Simulation summary

CrFe4Pt (space group No. 216) was studied in r2SCAN, where its crystal density equals 9.829 g/cm^3, its ⟨dNN⟩ equals 2.543 angstrom, its lattice parameter a equals 6.825 angstrom and its average Pt-site bond length (16 nearest neighbors) equals 2.862 angstrom. Within r²SCAN+rVV10, Y3BiTe (space group No. 62) is found to have an E above hull of 36 meV per atom, a cohesive energy per atom of 4.69 eV per atom, a crystal density of 6.78 g/cm^3 and a heat of formation with spin-orbit effects included of -1.062 eV per atom. W2RuIr5 (space group No. 38) was studied in r2SCAN, where its Bader volume averaged over W sites equals 12.1 Å^3, its Bader volume averaged over Ru sites equals 13.4 Å^3 and its Bader volume averaged over Ir sites equals 15.4 Å^3. Within r2SCAN, double perovskite LiBa2OsO6 is found to have a Ba 5d contribution to N(EF) in states per eV per Ba atom of 0.094, an Os 5d contribution to N(EF) in states per eV per Os atom of 1.63 and an O 2p contribution to N(EF) in states per eV per O atom of 0.29. Within r2SCAN, the (10-11) hexagonal-diamond Ge surface (terminated by a half-occupied layer of Ge, with Ge and Ge beneath and, on the other side, terminated by a half-occupied layer of Ge, with Ge beneath) is found to have an average surface energy of 1.25 J/m^2 and a mean direction-averaged surface stress (tensile positive) of 0.6 N/m. Experimentally, Ge (Fd-3m) has a surface energy of 1.06 J/m² ({111} implied). NbW6Al (space group No. 123) was studied in MACE-MPA-0 (machine-learned potential) (remark: without LO-TO splitting), where its highest-frequency Γ mode without LO–TO splitting equals 285 1/cm. AgPdTeO6 (space group No. 163) was studied in r2SCAN, where its crystal density equals 6.60 g/cm^3. Within DD-RSH-CAM, MnTiCl6 (space group No. 148) is found to have a net magnetic moment μ of 0.62 μB per atom. Within r²SCAN+rVV10, RbAgYCl5 (space group No. 15) is found to have a centre of gravity of the occupied Cl 3p states with respect to the top of the valence band of -2.33 eV. Within HSE06, La3IrO7 (space group No. 63) is found to have a calculated minimum direct band gap of 1.38 eV. Within r2SCAN, Y2VPd9 (space group No. 123) is found to have a Bader volume averaged over Y sites of 13.1 Å^3, a Bader volume averaged over V sites of 10.3 Å^3 and a Bader volume averaged over Pd sites of 17.6 Å^3. BaSr2Ga (space group No. 63) was studied in r2SCAN, where its Bader partial charge averaged over Ba sites equals 0.87 e, its Bader partial charge averaged over Sr sites equals 0.91 e and its Bader partial charge averaged over Ga sites equals -2.69 e. Within r2SCAN, Sr3Ir4Si4 (space group No. 217) is found to have a wavelength of the dip in R(λ) of 420 nm and a reflectivity at the dip of 30 %. PdCu3(110) covered by CrSb(0001) was studied in r²SCAN+rVV10, where its work of separation equals 3.23 J/m^2, its shortest film–substrate distance equals 2.51 angstrom and its work function of the film minus that of the substrate equals -1.01 eV. C14H26CdN2O12 (space group No. 2) was studied in r²SCAN+rVV10, where its C11 equals 21.8 GPa, its C12 equals 8.6 GPa, its C13 equals 12.8 GPa, its C22 equals 29.9 GPa, its C23 equals 24.4 GPa and its C33 equals 57.6 GPa. Within r2SCAN, Sc8C3NSe3 (space group No. 166) is found to have an ωp of 2.43 eV, a Fermi-surface rms average of vF of 3.39 ×10⁵ m/s, a product of resistivity and mean free path of 31.1 ×10⁻¹⁶ Ω m², a minimum unscreened plasma frequency of 1.70 eV, a maximum plasma frequency of 2.72 eV and a figure of merit ρλ along the optimal transport axis of 25.0 ×10⁻¹⁶ Ω m². BaPdAl3 (space group I4mm) was studied in r2SCAN, where its ωp equals 4.82 eV, its Fermi-surface rms average of vF equals 6.64 ×10⁵ m/s, its product of resistivity and mean free path equals 14.4 ×10⁻¹⁶ Ω m², its minimum unscreened plasma frequency equals 4.28 eV, its maximum plasma frequency equals 5.07 eV and its figure of merit ρλ along the optimal transport axis equals 12.6 ×10⁻¹⁶ Ω m². Within r2SCAN, Ca2LaRhPt2Pb3 (space group Amm2) is found to have a ρλ product along the least favorable axis of 26.1 ×10⁻¹⁶ Ω m². Within r2SCAN, LuCuAs2 (space group No. 129) is found to have a reflectivity at 450 nm of 37 %, a reflectivity at 550 nm of 46 %, a reflectivity at 633 nm of 50 % and a reflectivity at 650 nm of 50 %. ScGaAl2N4 (space group Pm) was studied in PET-OMat-S (machine-learned potential) (remark: without LO-TO splitting), where its highest-frequency Γ mode without LO–TO splitting equals 738 1/cm. Within r2SCAN, Ca5P8 (space group No. 12) is found to have a b-axis electron effective mass of 0.37 mₑ, a conduction-band effective mass 6° off the bc-plane normal of 0.42 mₑ and a me* at 6° from c of 2.9 mₑ. Zr3NiRhAuZn3 (space group No. 174) was studied in r2SCAN, where its ωp equals 3.17 eV, its Fermi-surface rms average of vF equals 3.48 ×10⁵ m/s, its product of resistivity and mean free path equals 18.3 ×10⁻¹⁶ Ω m², its minimum unscreened plasma frequency equals 2.47 eV, its maximum plasma frequency equals 4.22 eV and its figure of merit ρλ along the optimal transport axis equals 10.5 ×10⁻¹⁶ Ω m². Within PBEsol, CrFe2Pd2 (space group I4/mmm) (at 4.5 GPa) (remark: doubtful) is found to have a cell volume per atom of 12.2 Å³/atom. SrPdSn3 (space group No. 107) was studied in r2SCAN, where its ZPE-induced relative change in equilibrium volume equals 0.36 % of volume, its 300 K volume equals 26.71 Å³/atom, its mass density at 300 K equals 6.84 g/cm^3, its B_static equals 63 GPa, its bulk modulus K at T = 0 K equals 62 GPa and its bulk modulus K at T = 300 K equals 60 GPa. In the lab, it shows a volume of 25.77 Å³/atom (diffraction). Within r2SCAN, La8NiRh5 (space group No. 82) (remark: metallic, and in good metals electrons carry most of the heat) is found to have a K/μ of 3.67, a compressional wave velocity of 3.23 km s⁻¹, a shear-wave speed cs of 1.44 km s⁻¹, a Debye sound velocity vD of 1.63 km s⁻¹, a Debye temperature of 164 K and a κ_min of 0.39 W/mK. MnVCl6 (space group No. 1) was studied in r²SCAN+SOC, where its spin-only magnetisation equals 0.38 T. La incorporated on the Ba sublattice in BaB2Se4 (space group No. 66) was studied in HSE06, where its trap level Et − Ev (0/+) equals 2.33 eV and its trap depth Ec − Et (0/+) equals 0.21 eV. Within optB88-vdW, TiTaB3 (space group No. 63) (remark: doubtful: it includes the strain energy of another functional's geometry) is found to have a ΔHf of -0.97 eV per atom. Within r2SCAN, a random alloy of AuAl0.476Ga1.524 (space group Fm-3m) is found to have an E_mix of 6.7 meV per atom, an interaction parameter of mixing Ω_mix of 0.055 eV per shared site, a crystal density of 9.43 g/cm^3 and an excess volume relative to Vegard's law of -0.8 %. Within rVV10, VW3S4Te4 (space group No. 156) is found to have a mean density of states in a window of roughly ±0.4 eV centred on EF of 0.498 states/eV per atom and a DOS spin polarization near EF of -0.50 %. Within HSE06, with r²SCAN's spin-orbit correction, zinc-blende GeSi (space group F-43m) is found to have a calculated absorber band gap in the cell of 1.04 eV. As measured, Si0.5Ge0.5 (alloy, amorphous) has an optical gap of 1.45 eV (film, hydrogenated a-Si,Ge:H, about 50 at.% Ge, glow discharge, Tauc plot). Pr2NiGa12 (space group No. 125) was studied in r2SCAN, where its shortest Ga–Ga bond length equals 2.45 angstrom, its shortest Ni–Ga distance equals 2.48 angstrom and its shortest Pr–Ga distance equals 3.16 angstrom.